Calculated properties

| compound | space group | case | experimental value | theory | remark | result |
|---|---|---|---|---|---|---|
| Na₃PaS₆U₂ | C2/m, no. 12 | - | - | r2SCAN | - | electronic density of states N(EF) with SO coupling 0.25 per eV per atom |
| tetragonal AgGaS₂ | - | - | static permittivity 8.41 (average over crystal directions) | PBEsol | doubtful | εs 10 |
| BeCu₂GeTe₄ | I4̄, no. 82 | temperature: 300, mass of: Te, mass: 79.0 | - | Boltzmann equation in r2SCAN, with Te's mass set to 79 | - | average lattice thermal conductivity at 300 K (BTE, r2SCAN) with the atomic mass of one element changed 9.72 W/m-K; lattice thermal conductivity along the most conductive direction at 300 K (BTE, r2SCAN, atomic mass of one element changed) 9.74 W/m-K; κ_lat along the lowest-conductivity axis (T = 300 K, BTE, r²SCAN, mass of one atomic species changed) 9.71 W/m-K; κL,max/κL,min at 300 K (r²SCAN, BTE, mass of one element modified) 1.00; orientationally averaged lattice thermal conductivity κl at 300 K with monoisotopic elements and mass substitution on one species (Peierls–Boltzmann equation, r2SCAN) 9.89 W/m-K; mean relative phonon linewidth at 300 K (BTE, r2SCAN, one element's mass changed) 1.08 % |
| MgMo6S8 | R-3 | - | - | r2SCAN | - | main component Vzz of the EFG tensor at Mg -3.99 ×10²¹ V/m²; asymmetry parameter of the electric field gradient at Mg 0.00; magnitude of the Mg quadrupole coupling constant 19.2 MHz; highest NQR transition frequency for Mg 5.76 MHz; main component Vzz of the EFG tensor at Mo 3.01 ×10²¹ V/m²; asymmetry parameter of the electric field gradient at Mo 0.22 |